Calculated properties

Compound; Symmetry; System; Functional; Remark; Result; measured
Rb4Tb3NpS8; R-3m; -; r2SCAN+rVV10 shifted to the HSE06 gap; -; "static index of refraction (electronic only) 2.19; high-frequency dielectric constant 4.80; 589 nm refractive index 2.40; double refraction at long wavelengths 0.179; optical anisotropy Δn (589 nm) 0.370; threshold energy for direct absorption of 1 per micrometer 1.88 eV"; -
tetragonal CaTiO3; -; -; SCAN; doubtful; hole conductivity effective mass (directional harmonic mean) 1.896 m₀; -
AgInO(SeO4); C2/c; -; r2SCAN+SOC; The undoped crystal's own electrons and holes change the coefficient by 10 μV/K or more up to 10¹⁹ per cm³ at 900 K, and the second set's often at heavier doping and lower temperature too. Those values, of which some even have their sign reversed, hang on the gap, and on giving electrons and holes the same relaxation time. r2SCAN usually makes a gap too narrow. HSE06 gives these bands a gap of 2.26 eV; "σ/τ in the direction of maximum conductivity at zero doping and T = 600 K 0.00038 ×10¹⁸ per Ω m s; σ/τ in the direction of maximum conductivity at zero doping and T = 900 K 0.022 ×10¹⁸ per Ω m s; undoped σ/τ along the second-best conducting axis at 600 K 0.00036 ×10¹⁸ per Ω m s; undoped σ/τ along the second-best conducting axis at 900 K 0.021 ×10¹⁸ per Ω m s; smallest principal value of intrinsic σ/τ at 600 K 0.00028 ×10¹⁸ per Ω m s; smallest principal value of intrinsic σ/τ at 900 K 0.016 ×10¹⁸ per Ω m s"; -
Rb2PbGeI6; Fm-3m; -; r2SCAN+rVV10; -; "mean Rb Bader volume 36.0 Å^3; mean Pb Bader volume 25.1 Å^3; mean Ge Bader volume 18.2 Å^3; mean I Bader volume 53.9 Å^3"; -
MoIr/diamond(001) metal-semiconductor junction; -; -; r2SCAN; -; interfacial energy per unit area (γ_int) 4.14 J/m^2; -
BiCuSF2; Cmcm; -; r2SCAN; -; "E_above_hull 72 meV atom⁻¹; E_coh 3.64 eV atom⁻¹; volumetric mass density 6.43 g/cm3; formation enthalpy with spin-orbit coupling -1.368 eV atom⁻¹"; -
Ca2Pt2Si3; Cmcm, No. 63; -; r2SCAN; -; "DOS(E_F) (with SOC) 0.26 per eV per atom; cohesive energy with SOC 4.90 eV atom⁻¹"; -
La2Au6Sn; P-3m1, No. 164; -; r2SCAN; -; ρλ along the worst axis 29.1 ×10⁻¹⁶ Ω m²; -
Zr3NiAl2C; Fd-3m, No. 227; -; r2SCAN; -; "intraband plasma frequency 1.31 eV; RMS Fermi velocity 1.52 ×10⁵ m/s; ρλ 49.5 ×10⁻¹⁶ Ω m²"; -
HfZrO; P3m1, No. 156; under +1.2% shear between [0001] and [1-100]; HSE06; -; theoretical band gap 0.00 eV; -
AgGaGeO4; I-4, No. 82; T/K = 600; r2SCAN; -; "cutoff frequency for 50% of the phonon heat transport in 100 nm grains 49 cm⁻¹; cutoff frequency for 90% of the phonon heat transport in 100 nm grains 191 cm⁻¹"; -
PtSi/Si(001) metal-semiconductor junction, with N segregation; -; -; r2SCAN; -; interfacial energy per unit area (γ_int) 0.56 J/m^2; -
T-YTaO4; I41/a, No. 88; Ta on the Y site; HSE06; further charges may be stable; "trap level E_t − E_v (2+/+) 3.98 eV; trap depth E_c − E_t (2+/+) 2.08 eV; trap level E_t − E_v (+/0) 5.20 eV; trap depth E_c − E_t (+/0) 0.85 eV"; -
K6Hg2O; Fm-3m, No. 225; -; r2SCAN; -; "K-site V_zz -4.12 ×10²¹ V/m²; EFG asymmetry (K) 0.00; size of the K NMR quadrupolar coupling C_Q 6.00 MHz; highest nuclear quadrupole resonance frequency of potassium 3.00 MHz; Hg-site V_zz 0.00 ×10²¹ V/m²; O-site V_zz 0.00 ×10²¹ V/m²"; -
FrScSe2; P63/mmc, No. 194; -; HSE06; -; "theoretical widest band gap in the vicinity of the Fermi level 2.252 eV; theoretical energy of the lowest unoccupied state relative to the highest occupied state 2.252 eV"; -
La4Co2Ag5; P2/m; -; r2SCAN; -; average volume per atom 24.0 A^3/atom; -
Sc8PdGa2; C2/m, No. 12; -; r2SCAN; -; "distance between the nearest scandium and palladium atoms 2.70 angstrom; distance between the nearest scandium and gallium atoms 2.80 angstrom"; -
FeNi; R-3m, No. 166; -; r2SCAN; -; average volume per atom 11.2 A^3/atom; FeNi (P4/mmm): volume = 11.49 Å³/atom (diffraction)
TiNiGe; P-6m2; -; PBEsol; without LO-TO splitting; maximum zone-center phonon frequency (no LO-TO splitting) 304 cm⁻¹; -
CsPdF6; R-3m, No. 166; -; r2SCAN; -; average volume per atom 18.0 A^3/atom; -
Na3Eu3AlP4; P63mc, No. 186; 151Eu Mössbauer spectrum; r2SCAN; -; "Eu Mössbauer shift δ (w.r.t. EuF3) -10.0 mm/s; Eu quadrupole coupling constant -9.34 mm/s; Eu-site V_zz -7.43 ×10²¹ V/m²; EFG asymmetry (Eu) 0.70"; -
Mn2FeB2; Cmmm; -; r2SCAN; -; total magnetic moment per atom 1.30 μB per atom; -
ordered CuIn0.5Ga0.5TeSe; C2, No. 5; holes in the valence band; HSE06+SOC; -; "(S²σ/τ)_max at T = 300 K subject to abs(S) ≥ 100 μV/K 4.6 ×10¹⁰ W/(m K² s); (S²σ/τ)_max at T = 600 K subject to abs(S) ≥ 100 μV/K 21 ×10¹⁰ W/(m K² s)"; -
Sm2OS2; P21/c, No. 14; -; r2SCAN; -; static dielectric constant κ 16.6; -